First-principles data

With TM, we obtain for CrVB2 in Amm2 a volume of 8.5 Å³ per atom. Calculations on BaIr2GaSi in P4/nmm with r²SCAN yield a volume of 19.2 Å³ per atom. Calculations on Zn3TiZr2 in P4/mmm with r²SCAN yield a volume of 17.3 Å³ per atom. Calculations on cubic perovskite potassium metaniobate with SevenNet-l3i5+D3(BJ) (machine-learned potential) yield a volume of 13.1 Å³ per atom. In experiments on KNbO3 (P4mm), the volume is 12.98 Å³/atom (diffraction). With MS-B86bl, we obtain for Mg5Au in P-62m a volume of 20.3 Å³ per atom. With r²SCAN, we obtain for Er3Cu4Sn4 in Immm a volume of 20.1 Å³ per atom. Calculations on KMg2BF8 in C2/m with r²SCAN yield a volume of 15.2 Å³ per atom. With GGA-PBEsol, we obtain for CrRaS2 in P4/nmm (+4.5% biaxial strain in the (001) plane) a volume of 25.9 Å³ per atom.